First-principles data

Q: What does DFT (r2SCAN) give for SiGe5N8 [Pm] (remark: doubtful: it includes the strain energy of another functional's geometry)?
A: The ΔEf is -0.34 eV atom⁻¹.

Q: What does DFT (PBEsol) give for Zn2STe [R3m] ((0001) in-plane biaxial strain of +1.5%)?
A: The ε⊥ (normal to the (0001) plane) is -0.913 %.

Q: What does DFT (PBE) give for SrNiF6 [R-3m]?
A: The magnetization M is 0.00 μB per atom.

Task: estimate the DFT (r2SCAN) result for NiPtIn2Sn2 [P-4m2].
Answer: solar-weighted absorptance of a planar surface 35 %, quasi-static Q_LSPR (−ε1/ε2) at 633 nm 0.00, R(633 nm) 49 %, visible light transmission (VLT) at 10 nm film thickness 18 %, 633 nm reflectivity contrast between light polarizations 1 points and avg. imaginary dielectric constant from band-to-band transitions (800–2500 nm) 23.3

Q: What does DFT-LDA give for a sheet of HgSbS3 [P-1] (1 layer)?
A: The energy of cleavage is 0.26 J m⁻².

Q: What does RPBE give for the La7Sn3C2(001) surface [I4/mmm] (remark: on (001), nearest to Sn)?
A: The RPBE energy of N2 fragments coadsorbed on neighboring sites is -0.46 eV.

Task: estimate the DFT (r2SCAN) result for CFC-13 (CClF3) [Cmc21].
Answer: Cl EFG Vzz 39.27 10²¹ V/m², EFG asymmetry parameter η at Cl 0.00, ³⁵Cl nuclear quadrupole resonance frequency 38.79 MHz and CQ(³⁵Cl) 77.58 MHz

Task: estimate the rev-vdW-DF2 result for PbLuAuS3 [Cmc21].
Answer: theoretical direct band gap 1.65 eV

Q: What does G0W0 with the Bethe-Salpeter equation (from r2SCAN) give for LiBa2AgO4 [I4/mmm]?
A: The G0W0-BSE energy of the first direct exciton is 1.70 eV and the binding energy of the lowest-lying singlet exciton with one-shot GW energies is 1.15 eV.

Task: estimate the hybrid DFT (HSE06) result for Mg2Be2TeSe3 [C2].
Answer: volume per atom 22.7 A^3/atom

Q: What does hybrid DFT (HSE06) give for zinc orthophosphate (Zn3(PO4)2) [P-1]?
A: The theoretical Eg is 5.27 eV.

Task: estimate the DFT-LDA result for MgZnO2 [P3m1] (+4.5% shear, axes [1-100] and [11-20]).
Answer: energy relative to the unstrained structure 3.240 meV/atom and shearing stress (τ) 1.982 GPa

Task: estimate the MACE-MPA-0 (machine-learned potential) result for TiSnS [P3m1].
Answer: frequency of the lowest Γ-point optical mode (negative values denote imaginary frequencies) 43.66 1/cm

Task: estimate the DFT (PBEsol) result for SrCa3 [Pm-3m].
Answer: DOS near EF (about ±0.4 eV) 1.236 states/eV per atom, Voigt–Reuss–Hill shear modulus 7.42 GPa, Young's modulus E in the Hill approximation 19.28 GPa, maximum zone-centre vibrational frequency of the computational cell 154.3 1/cm, mixing energy relative to Ca and Sr in the Fm-3m structure 12.90 meV/atom and ν (Hill average) 0.299

Q: What does DFT (PBE) give for Cs3GdI2Cl4 [C2/c]?
A: The ΔEf is -1.99 eV atom⁻¹.

Q: What does GW (G0W0@PBE) give for LiBeSb [P4/nmm]?
A: The theoretical smallest direct gap is 1.417 eV.

Task: estimate the DFT (r2SCAN) result for body-centered cubic tantalum metal ((001) in-plane biaxial strain of +1.5%).
Answer: in-plane ρ0 × λ (⊥ c) 4.531 10⁻¹⁶ Ω m², c-axis resistivity scaling figure of merit (ρ0λ) 4.152 10⁻¹⁶ Ω m², energy relative to the unstrained structure 5.333 meV/atom and average in-plane stress (tensile positive) 3.308 GPa

Q: What does r2SCAN+rVV10 give for Rb2HgNiCl6 [P-3m1]?
A: The volume per atom is 26.6 A^3/atom.

Q: What does DFT (PBEsol) give for rock-salt cadmium selenide?
A: The average vF is 4.429 10⁵ m/s and the total energy per atom referenced to the wurtzite (B4) structure is 91.46 meV/atom.

Q: What does PBE+D3(BJ) give for Ga8Te2Se3S3 [P3m1]?
A: The ΔEf is -0.52 eV atom⁻¹.

Q: What does r2SCAN+D4 give for diborane(6) (B2H6) [Cmce]?
A: The mass density is 0.60 g/cm³ and the signed distance to the hull of all other phases (positive above) is 12 meV/atom.
As measured, B2H6 (phase not stated) has a density of 0.577 g/cm³ (90 K).

Task: estimate the r2SCAN+rVV10 result for schafarzikite-type MgSb2O4.
Answer: mass density 5.22 g/cm³ and cohesive energy per atom 4.64 eV atom⁻¹
In experiments on it, the density is 5.09 g/cm³.

Task: estimate the r2SCAN+rVV10 result for CsLi2AgPo2 [C2/m].
Answer: bulk elastic modulus 20 GPa

Task: estimate the DFT (PBEsol) result for B2 RuAl [Pm-3m] (+1.6% uniaxial strain along [110], other dimensions held).
Answer: room-temperature resistivity 7.2 μΩ-cm
Measurements on unstrained RuAl (Pm-3m) find a resistivity of 14.3 μΩ cm (polycrystal, 300 K, van der Pauw).